- calcium trisulfide [#41], biaxially strained by -1.5% in the (001) plane: PBEsol volume per atom 21 A^3/atom
- YPdAl5 [#123], uniaxial strain ε = -0.5% along [100]: PBEsol volume per atom 18 A^3/atom
- wolframite-type scandium orthotantalate [#13], uniaxial strain ε = -3% along [010]: HSE06 volume per atom 11 A^3/atom
- indium oxide fluoride [#59]: r2SCAN+rVV10 volume per atom 13 A^3/atom; vs expt.: InOF (Fddd): volume = 12.48 Å³/atom (diffraction)
- Ir4Zn2InSn [P4/mmm]: r²SCAN volume per atom 15 A^3/atom
- Na3LuAt6 [#12]: r²SCAN volume per atom 42 A^3/atom
- ZrWSn2Se6S2 [C2/m]: r²SCAN volume per atom 26 A^3/atom
- Co2MnPd [#129]: PET-OMat-S (machine-learned potential) volume per atom 12 A^3/atom
- Sn3Pb2S2Se3 [Imm2]: PET-OMat-S (machine-learned potential) volume per atom 28 A^3/atom
- LiCa2AuN2 [P42/mnm]: r²SCAN volume per atom 16 A^3/atom
- Hf2CSe [#160]: HSE03 volume per atom 16 A^3/atom
- Ga4AlInN6 [#65]: PBEsol volume per atom 10 A^3/atom
- Ge7C [#215], biaxially strained by +0.8% in the (111) plane: GFN1-xTB (tight binding) volume per atom 21 A^3/atom
- Y3Sb5O12 [#199]: r²SCAN volume per atom 16 A^3/atom
- Ti6CuGa [#123]: r²SCAN volume per atom 16 A^3/atom
- ordered AlAs0.5Sb0.5 [#115]: PET-OMAD-S (machine-learned potential) volume per atom 26 A^3/atom
- Pt6AgAu [#123]: LDA volume per atom 15 A^3/atom
- CoAl2 [#225]: HSE06 volume per atom 15 A^3/atom
- Nb3Pd4Si4 [#71]: r2SCAN+SOC volume per atom 15 A^3/atom
- Cu2Cd0.75Mn0.25SiSe4 [#31], randomly mixed alloy: r²SCAN volume per atom 22 A^3/atom
- In5Cl4F3 [#12]: r2SCAN+rVV10 volume per atom 25 A^3/atom
- Ti3Ru [Fm-3m], at 2.5 GPa: BEEF-vdW volume per atom 15 A^3/atom
- coloradoite (mercury(II) telluride): WC volume per atom 35 A^3/atom; vs expt.: volume = 34.01 Å³/atom (diffraction)
- La4Ru2Rh [#43]: r²SCAN volume per atom 26 A^3/atom